Within DFT (r2SCAN), Sc3PdCu2In3 in P-62m is found to have a ħω_p of 3.16 eV, a r.m.s. Fermi speed of 3.77 ×10⁵ m/s, a λ × ρ0 of 20.0 ×10⁻¹⁶ Ω m², a minimum plasma frequency of 1.95 eV, a largest principal plasma frequency of 4.72 eV and an electrical resistivity times electron mean free path (ρ·λ) for transport along the best axis of 9.38 ×10⁻¹⁶ Ω m².
Within DFT-PBEsol, TaPt2Cu in I4/mmm is found to have a compression modulus of 265 GPa.
V4GaSnN2 in P-6m2 was studied in DFT (r2SCAN), where its maximum sphere-projected spin moment equals 1.09 μB and its stabilization energy of the best altermagnetic state over the best competing magnetic state equals -26 meV per magnetic atom.
Within DFT (r2SCAN), SrCa2N2 in P-3m1 is found to have an electronic dielectric constant of 5.50, an ionic dielectric constant of 18.5, a refractive index n of 2.35, an optical birefringence of 0.072, a normal-incidence reflectivity from ε∞ of 0.162 and an electronic polarizability αe of 13.2 Å³ per formula unit.
Within mBEEF, the (110) surface of Heusler ScPd2Al in Fm-3m (11.1 Å film) (remark: doubtful: it includes the strain energy of another functional's geometry) is found to have a γ_surf of 1.3 J/m².
Within r2SCAN+rVV10, C17H11Br2NO2 in P-1 is found to have an electron effective mass at 3° from the b axis of 2.7 mₑ, a conduction-band effective mass at 14° from the a axis of 17 mₑ and an electron mass 5° off the ab-plane normal of 48 mₑ.
Pb5S2I6 in C2/m was studied in r2SCAN shifted to the HSE06 gap with spin–orbit coupling, where its calculated absorption onset energy minus bandgap equals 0.33 eV, its direct-transition absorption onset at α = 10 × 10⁴ cm⁻¹ equals 2.60 eV, its direct contribution to the absorption coefficient at 589 nm equals 0.57 per μm and its photovoltaic efficiency limit of a 0.5 μm film from direct optical transitions equals 16.9 %.
Within MGGAC, Y5Ga4 in C2/m is found to have a N(E) within ~0.2 eV of EF of 0.581 states/eV per atom.
VWSb in I4/mmm was studied in r2SCAN+rVV10, where its vanadium 3d density of states at the Fermi energy per eV per vanadium atom equals 0.74, its tungsten 5d density of states at the Fermi energy per eV per tungsten atom equals 0.21, its antimony 5s density of states at the Fermi energy per eV per antimony atom equals 0.041 and its antimony 5p density of states at the Fermi energy per eV per antimony atom equals 0.12.
ScHf3Te8 in R-3m was studied in r2SCAN+rVV10, where its exfoliation energy (E_exf) equals 17.2 meV/Å^2, its exfoliation energy per atom equals 78 meV atom⁻¹, its interlayer binding energy for an energetically more favourable stacking equals 20.3 meV/Å^2, its monolayer density of states at the Fermi level equals 0.16 per eV per atom and its single-layer work function Φ equals 5.52 eV.
Within r2SCAN+rVV10, hexagonal GST-147 in P-3m1 is found to have a compression modulus of 34 GPa.
a trigonal Ta2C(0001)/cubic CdTe(110) junction was studied in r2SCAN+rVV10, where its shortest interatomic distance across the interface equals 2.76 Å and its dipole-induced potential shift at the interface equals 0.959 eV.
Tl4PaSe4 in C2/m was studied in r2SCAN+rVV10, where its effective mass of holes in the b direction equals 24 mₑ.
Within DFT-PBEsol, Pd5GeP in P4/mmm is found to have a N(E) within ~0.2 eV of EF of 0.431 states/eV per atom, a modulus of rigidity (Hill average) of 55.69 GPa, a VRH-averaged elastic modulus E of 152.2 GPa, an elastic tensor component C11 of 252.9 GPa, an elastic tensor component C12 of 188.7 GPa and an elastic tensor component C13 of 140.9 GPa.
A Mn atom occupying a Mg lattice site in LiMg2InSe4 in Pmn2_1 was studied in r2SCAN+rVV10 with HSE06 band edges, where its zero-phonon energy for electron capture at a centre of charge +1 equals 2.76 eV, its structural relaxation energy after a defect of charge +1 captures an electron equals 0.34 eV, its average vibrational quantum for electron capture by a centre of charge +1 equals 27 meV and its luminescence band maximum for radiative capture of an electron by the defect with charge +1 equals 2.42 eV.
HfFeSi in P4/nmm was studied in r2SCAN+rVV10, where its calculated bandgap energy equals 0.0 eV.
Within hybrid DFT (HSE06), C3H5BrN2O in P21/c is found to have a calculated bandgap energy of 5.1 eV.
Within DFT (r2SCAN), cinnabar-type mercury telluride (+3.6% shear strain between [11-20] and [0001]) (remark: without LO-TO splitting) is found to have a top zone-centre optical mode of 180 1/cm. Measurements on HgTe (zinc blende, F-43m) find a highest zone-centre phonon of 116 cm⁻¹ (film, 1.5 K, resonant Raman scattering).
A Ge atom occupying a P lattice site (next to 4 Al) in In3Al3P2As4 in P3m1 (1 in 6) was studied in hybrid DFT (HSE06), where its calculated energy gap between occupied and unoccupied states equals 0.000 eV.
Within r2SCAN+rVV10, the (01-12) surface of NiSnP2S6 in R3 is found to have a γ_surf of 0.2 J/m².
Within hybrid DFT (HSE06), BaTbMn2O6 in P21/c (remark: 4f levels left out) is found to have a calculated bandgap energy of 0.0 eV.
Within hybrid DFT (HSE06), the H interstitial in Tl3VSe4 in I-43m is found to have an E(+/0) - E_VBM of 1.16 eV and an E_CBM - E(+/0) of 1.14 eV.
YScNi2Al in Imm2 was studied in DFT (r2SCAN), where its formation enthalpy equals -0.5 eV atom⁻¹.
Within hybrid DFT (HSE06), Pd4Au3In in I4/mmm is found to have a calculated bandgap energy of 0.0 eV.
The neutral O interstitial in zinc-blende aluminum arsenide in F-43m (32-atom cell) was studied in HSE06@PBE, where its calculated maximum bandgap in the neighbourhood of the Fermi energy equals 1.960 eV and its calculated energy gap between occupied and unoccupied states equals 1.960 eV. When undoped AlAs (zincblende, F-43m) is measured, the band gap is 2.15 eV (298 K).
Au4Li4Ge in I4/mmm was studied in DFT (r2SCAN), where its crystallographic density Dx equals 10.06 g cm⁻³, its average nearest-neighbor distance ⟨dNN⟩ equals 2.701 Å, its lattice constant a equals 8.700 Å, its cell length c equals 3.875 Å and its average distance from the Li site to its 12 nearest neighbors equals 2.904 Å.
Within DFT (r2SCAN), Zr6Rh5Ir in Immm is found to have an ε″ (interband, 3 eV) of 11 and an ε″ (interband, 5 eV) of 12.
Within r2SCAN+rVV10, Tl3Bi2NpTe6 in C2/m is found to have a total magnetic moment per atom of 0.0 μB/atom.
Within r2SCAN+rVV10, SnSb11 in P3m1 is found to have a closest Sn–Sb contact distance of 2.88 Å and a smallest antimony–antimony separation d_min of 2.92 Å.
BaSrAg2O4 in I4/mmm was studied in DFT (r2SCAN), where its average QTAIM charge of Ag equals 0.80 e, its average QTAIM charge of Ba equals 1.54 e, its average QTAIM charge of Sr equals 1.62 e and its average QTAIM charge of O equals -1.19 e.
SnGe in F-43m was studied in DFT (r2SCAN), where its reflection dip wavelength λ_dip equals 510 nm and its minimum reflectance of the dip equals 40 %.
Within DFT (r2SCAN), LaCu4Zn8 in I4/mmm is found to have a ρλ product along the least favorable axis of 14.2 ×10⁻¹⁶ Ω m².